1. CsAg(NO3)2 (space group No. 12): DFT-r2SCAN isochoric heat capacity (50 K) 77 J/(mol K), isochoric heat capacity (100 K) 119 J/(mol K), isochoric heat capacity (200 K) 147 J/(mol K), isochoric heat capacity (298 K) 168 J/(mol K), isochoric heat capacity (600 K) 211 J/(mol K), isochoric heat capacity (1000 K) 232 J/(mol K)
2. ZrMnGe2 (space group No. 129): DFT-r2SCAN energy above hull 5 meV/atom, cohesive energy 4.71 eV/atom, states at Fermi level 0.36 per eV per atom, unenhanced Sommerfeld coefficient 3.36 mJ/(mol K²), density 7.02 g/cm³
3. CsNp2F8 (space group C2/m): r2SCAN+U energy above hull 12 meV/atom, states at Fermi level 0.77 per eV per atom, unenhanced Sommerfeld coefficient 19.9 mJ/(mol K²), density 6.89 g/cm³, states at Fermi level with spin-orbit coupling 0.83 per eV per atom
4. ordered CuGa0.5Al1.5 (space group No. 115): DFT-r2SCAN energy above hull 3 meV/atom, cohesive energy 3.75 eV/atom, states at Fermi level 0.27 per eV per atom, unenhanced Sommerfeld coefficient 1.89 mJ/(mol K²), density 4.91 g/cm³
5. YAlSn2 (space group No. 123): DFT-r2SCAN energy above hull 101 meV/atom, cohesive energy 3.94 eV/atom, states at Fermi level 0.40 per eV per atom, unenhanced Sommerfeld coefficient 3.76 mJ/(mol K²), density 6.20 g/cm³, formation energy with spin-orbit coupling -0.378 eV/atom
6. TiMnCo2Ir2Al2 (space group No. 115): DFT-r2SCAN energy above hull 0.0 meV/atom, cohesive energy 5.62 eV/atom, states at Fermi level 0.17 per eV per atom, unenhanced Sommerfeld coefficient 3.20 mJ/(mol K²), density 10.47 g/cm³, formation energy with spin-orbit coupling -0.764 eV/atom
7. Ta6Cr5Ru (space group No. 71): DFT-r2SCAN energy above hull 63 meV/atom, cohesive energy 6.01 eV/atom, states at Fermi level 0.64 per eV per atom, unenhanced Sommerfeld coefficient 18.2 mJ/(mol K²), density 13.39 g/cm³, formation energy with spin-orbit coupling -0.064 eV/atom
8. bcc V, initial structure: R-3m: DFT (LDA) mean linear thermal expansion coefficient at 300 K 7.739 10⁻⁶/K, mean Grüneisen parameter at 300 K 1.511, heat capacity at constant pressure at 300 K 24.50 J/(mol K), entropy at 298.15 K 29.93 J/(mol K); vs expt.: linear thermal expansion coefficient 8.3 10⁻⁶/K (bcc, 273 to 373 K), Grüneisen parameter 1.23 (298 K, ultrasonic bulk modulus with handbook expansion and heat capacity), heat capacity 24.9 J/(mol K) (300 K), standard entropy 28.9 J/(mol K) (bcc, 298 K)
9. Fe3Al2B2 (space group Cmmm): PBEsol+DMFT electronic heat capacity coefficient γ 33.285 mJ/(mol K²)
10. FeCo2B (space group No. 62): PBEsol+DMFT electronic heat capacity coefficient γ 47.00 mJ/(mol K²)
11. Sr3Ga2SbO9 (space group P-3m1): DFT-r2SCAN energy above hull 59 meV/atom, cohesive energy 4.98 eV/atom, states at Fermi level 0.22 per eV per atom, unenhanced Sommerfeld coefficient 7.8 mJ/(mol K²), density 6.09 g/cm³, formation energy with spin-orbit coupling -2.370 eV/atom
12. Ba3Pd4Al4 (space group Immm): DFT-r2SCAN energy above hull 94 meV/atom, cohesive energy 3.95 eV/atom, states at Fermi level 0.34 per eV per atom, unenhanced Sommerfeld coefficient 8.8 mJ/(mol K²), density 6.28 g/cm³